How well do first-principles methods describe MoPt2-type VPt2?

### Volume
| source | value | notes |
|---|---|---|
| expt. | 14.39 Å³/atom | diffraction |
| r²SCAN | 14.55 Å³/atom | calculated |
| HSEsol | 13.92 Å³/atom | calculated |
| optB86b-vdW | 14.45 Å³/atom | calculated |
| PBE+D3 | 14.22 Å³/atom | calculated |
| r2SCAN-L | 14.71 Å³/atom | calculated |
| HSEsol+SOC | 13.9 Å³/atom | calculated |
| PBE0 | 14.67 Å³/atom | calculated |
| GGA-PBEsol | 14.17 Å³/atom | calculated |
| GGA-PBE | 14.7 Å³/atom | calculated |
| OFR2 | 14.24 Å³/atom | calculated |
| SevenNet-l3i5 (machine-learned potential) | 14.76 Å³/atom | calculated |
| HSE | 14.23 Å³/atom | calculated |
| DFT-LDA | 13.86 Å³/atom | calculated |
| revPBE+D3 | 13.97 Å³/atom | calculated |

### Formation energy
| source | value | notes |
|---|---|---|
| expt. | -111.6 kJ/mol, or -0.3856 eV/atom | formation enthalpy, direct synthesis calorimetry at 1473 K |
| r2SCAN-L | -0.54 eV/atom | calculated |
| r²SCAN | -0.615 eV/atom | calculated |
| GGA-PBEsol | -0.575 eV/atom | calculated |
| GGA-PBE | -0.557 eV/atom | calculated |
| MACE-MPA-0 (a learned potential that was trained on PBE), at its own relaxed structure and not DFT's | -0.538 eV/atom | calculated |
| r2SCAN+D4 | -0.617 eV/atom | calculated |
| MS2 | -0.626 eV/atom | calculated |
| rev-vdW-DF2 | -0.569 eV/atom | calculated |
| SevenNet-l3i5 (machine-learned potential) | -0.559 eV/atom | calculated |
| HSE | -0.645 eV/atom | calculated |
| BLYP | -0.543 eV/atom | calculated |
| r2SCAN+D3 | -0.615 eV/atom | calculated |
| DFT-LDA | -0.581 eV/atom | calculated |
| HSEsol | -0.714 eV/atom | calculated |